How well do first-principles methods describe AlTaO4 (C2/m)?

Heat capacity at 300 K. Calculations give 105.6 J/(K mol AlTaO4) with r2SCAN, quasi-harmonic to first order, at constant pressure, 104.4 J/(K mol AlTaO4) with a learned potential, quasi-harmonic to first order, at constant pressure, on a structure that the potential relaxed and DFT didn't, 107.4 J/(K mol AlTaO4) with PET-OMAD, quasi-harmonic to first order, at constant pressure (on a structure that the potential relaxed and DFT didn't), by a learned potential and 105.6 J/(K mol AlTaO4) with r2SCAN, quasi-harmonic to first order, at constant pressure, with the electrons' part, if any. Measurements give 97.08 J/(mol K) (heat capacity, polycrystal, 273 K, DSC).

Lattice thermal conductivity at 300 K. Calculations give 17.37 W/(m K) with r2SCAN, 17.63 W/(m K) with Boltzmann equation in the hybrid HSE06, by the Boltzmann equation in HSE06, 15.4 W/(m K) with PET-OMAD-S (machine-learned potential), 17.8 W/(m K) with Boltzmann equation in r2SCAN and 16.48 W/(m K) with PBEsol. Experiment gives 3.9 W/(m K) (thermal conductivity, polycrystal, 94.5% dense, 298 K, laser flash with DSC heat capacity).

Volume. Calculations give 12.13 Å³/atom with BEEF-vdW, 11.84 Å³/atom with WC, 11.72 Å³/atom with HSE06, 12.09 Å³/atom with PBE, 11.67 Å³/atom with PET-MAD-S 1.6+D3(BJ) (machine-learned potential), 11.92 Å³/atom with PET-OMat-S+D3(BJ) (machine-learned potential), 11.8 Å³/atom with PBEsol, 11.65 Å³/atom with PET-OMAD-S+D3(BJ) (machine-learned potential), 12.09 Å³/atom with PET-OMat-S (machine-learned potential), 12.19 Å³/atom with MACE-MPA-0 (machine-learned potential), 11.75 Å³/atom with r2SCAN, 11.5 Å³/atom with LDA, 11.69 Å³/atom with r2SCAN+D3(BJ)-ATM and 11.53 Å³/atom with HSEsol. Experiment gives 11.73 Å³/atom (diffraction).